DFT results

| crystal | symmetry | system | theory | result | measured |
|---|---|---|---|---|---|
| LiMnNpO6 | P42nm | - | r2SCAN shifted to the HSE06 gap | theoretical absorption onset relative to the band gap 0.26 eV; photon energy hν at the 10 per micron onset of direct absorption 3.20 eV; 589 nm absorption coefficient due to k-conserving transitions 0.00 per μm; limiting efficiency of a 0.5-micrometre-thick solar cell based on the direct absorption spectrum 8.5 % | - |
| RuPt2Ni2Ga5 | P4mm, #99 | external pressure of 6 GPa | r²SCAN | unit cell dimension a 3.011 angstrom; unit-cell edge length c 14.37 angstrom; ρ 12.20 g/cc; nearest-neighbor distance averaged over all atoms 2.534 angstrom; minimum first-shell coordination distance d_min of Ru 2.545 angstrom; largest Ru–ligand distance in the first coordination shell 3.011 angstrom | - |
| Ba3CrN4 | Pnma, #62 | - | r²SCAN | theoretical smallest direct band-gap energy Eg,dir 1.91 eV | - |
| K2InSb | Pbcm | - | r2SCAN+rVV10 | electronic density of states N(EF) with SO coupling 0.08 per eV per atom | - |
| MgAg4Bi | F-43m, #216 | - | r²SCAN | CIELAB lightness 84; CIELAB red-green coordinate a* -2; CIELAB yellow-blue coordinate b* 6; CIELAB chroma C* 6 | - |
| Ga4PAs2Bi | Amm2, #38 | - | LDA | min. optical phonon freq. at Γ (imag. as negative) 25.09 cm⁻¹ | - |
| SrAgSb | P63/mmc | - | GGA-PBEsol | volume 27.5 Å^3/atom | volume = 27.93 Å³/atom (diffraction) |
| CsRbNaAs | P63mc, #186 | - | HSE | theoretical smallest direct band-gap energy Eg,dir 0.82 eV; theoretical band-gap energy (incl. SOC) 0.75 eV | - |
| Hg2CdZnS4 | I-42m, #121 | - | Boltzmann equation in r2SCAN+rVV10 | r2SCAN BTE coherent share of κ_lat at 300 K 13.28 %; κL anisotropy (max/min) at 300 K from the r²SCAN phonon BTE 1.83; lowest directional κL at 300 K (r2SCAN, phonon BTE) 0.67 W/(m K); mean phonon Γ/ω at 300 K (r2SCAN BTE) 4.23 %; BTE-calculated mean phonon thermal conductivity κph at 300 K using the r²SCAN functional 1.04 W/(m K) | - |
| TmOsB2 | Pnma | - | r²SCAN | B–B nearest-neighbor distance 1.77 angstrom; nearest-neighbour Os–B distance 2.23 angstrom; nearest-neighbour Tm–B distance 2.57 angstrom | - |
| In8Se3 | R-3m, #166 | in the Bi8Se3 lattice | rev-vdW-DF2 | near-Fermi-level density of states (DOS, window half-width ≈ 0.4 eV) 0.488 states/eV per atom | - |
| SrCoRuGe2 | I-4m2, #119 | - | HISS | near-Fermi-level density of states (DOS, window half-width ≈ 0.2 eV) 0.272 states/eV per atom | - |
| Fr3K(TeO3)2 | P-3m1 | - | r2SCAN+rVV10 | m*_DOS (electrons) 2.7 m_0; effective DOS Nc (T = 300 K) 1.1e+20 cm⁻³; energy difference between the first and second conduction bands 0.00 eV; effective mass (holes) 4.1 m_0; DOS effective mass m*_DOS (holes) 14 m_0; effective density of states for holes at T = 300 K 1.4e+21 cm⁻³ | - |
| Fe2GeO4 | I41/a, #88 | at 600 kelvin | r2SCAN+U | a-axis phonon thermal conductivity κph 6.7 W/(m K); lattice contribution to the b-axis thermal conductivity 6.7 W/(m K); lattice thermal conductivity along the c axis 6.3 W/(m K) | - |
| Cs4RbK3F8 | R-3m | - | r²SCAN | formation energy relative to the convex hull 21 meV atom⁻¹; energy of cohesion 3.68 eV per atom; ρ 3.96 g/cc | - |
| Sr3P2 | Ia-3, #206 | at 600 kelvin | r2SCAN+rVV10 | lattice thermal conductivity κL 1.5 W/(m K); lattice thermal conductivity κ_pure of isotopically pure material 1.6 W/(m K); phonon thermal conductivity for a grain size of 100 nm 1.1 W/(m K); lattice component of thermal diffusivity 1.3 mm²/s; constant-volume volumetric heat capacity ρc_v 1.15 MJ/(m³ K); anharmonic phonon linewidth as a percentage of phonon frequency (weighted by heat capacity) 3.0 | - |